compound, source, unit cell volume [Å³]
"Ti (P6/mmm, 3 atoms per cell, 5.7 K, X-ray diffraction)", lab-measured, 52.05
"Rb2TeCl6 (Fm-3m, Z = 4, diffraction)", lab-measured, 1068
"Sr2BN2F (Pnma, Z = 4, diffraction)", lab-measured, 393.6
"UO2 (cubic, Fm-3m, Z = 4)", lab-measured, 162.8
"C5H3FN2 (P-1, Z = 4, 293 K, diffraction)", lab-measured, 474.4
"RbW3Cl9 (P-3, 26 atoms per cell, 298 K, diffraction)", lab-measured, 630.1
"MgAlBO4 (Pnma, Z = 4, diffraction)", lab-measured, 242.6
"C3H4O2N4 (P21/c, 52 atoms per cell, 100 K, diffraction)", lab-measured, 516.2
"GdCu4Au (F-43m, 24 atoms per cell, polycrystal, 295 K, powder X-ray diffraction)", lab-measured, 364.5
"YbAl3 (AuCu3 type, Pm-3m, Z = 1)", lab-measured, 74.09
"DyPo (Fm-3m, 8 atoms per cell, X-ray diffraction)", lab-measured, 239.9
"CePdAl3 (I4mm, Z = 2, powder X-ray diffraction)", lab-measured, 199.9
"CaMg2Bi2 (P-3m1, Z = 1, diffraction)", lab-measured, 148.8
"CaIrO3 (Pnma, 20 atoms per cell, 295 K, synchrotron powder XRD)", lab-measured, 229.7
"Cs3V2Br9 (P63/mmc, Z = 2, single crystal, 296 K, single-crystal X-ray diffraction)", lab-measured, 928.8
"Gd2Be2GeO7 (P-421m, 24 atoms per cell, diffraction)", lab-measured, 270.9
"La3Ni2O6 (I4/mmm, 22 atoms per cell, 298 K, diffraction)", lab-measured, 304.2
"CdI2 (P63mc, 24 atoms per cell, diffraction)", lab-measured, 851.3
"SmBa2Cu3O6 (tetragonal, P4/mmm, Z = 1, oxygen-deficient)", lab-measured, 178.3
"KCrS2 (R-3m, hexagonal axes, Z = 3, diffraction)", lab-measured, 239.9
"N2 (β-N, P63/mmc, 4 atoms per cell, stable above 35.6 K)", lab-measured, 93.98
"OsTe2 (pyrite type, Pa-3, Z = 4)", lab-measured, 259.9
"RuSc (CsCl type, Pm-3m, Z = 1)", lab-measured, 32.86
"H2C2NO (P21/c, 24 atoms per cell, 293 K, diffraction)", lab-measured, 231.6
"CaNiBP2H3O10 (C2/c, 72 atoms per cell, 295 K, diffraction)", lab-measured, 702.7
"Li2BaGe (Pmmn, Z = 2, 295 K, X-ray diffraction)", lab-measured, 201.1
"Pb3Au (I-42m, 32 atoms per cell, diffraction)", lab-measured, 840.5
"Ti3Ge (Fe3P type, I-4, 32 atoms per cell)", lab-measured, 544.2
"CsUF6 (KOsF6 type, R-3, Z = 3, hexagonal axes)", lab-measured, 469.7
"CuNMn3 (cubic antiperovskite, Pm-3m, Z = 1)", lab-measured, 59.64
"PrOs2 (MgZn2 type (C14), P63/mmc, Z = 4)", lab-measured, 222.3
"KAlSiO4 (P31c kalsilite, P31c, Z = 2, single crystal, 100 K, single-crystal XRD)", lab-measured, 201.3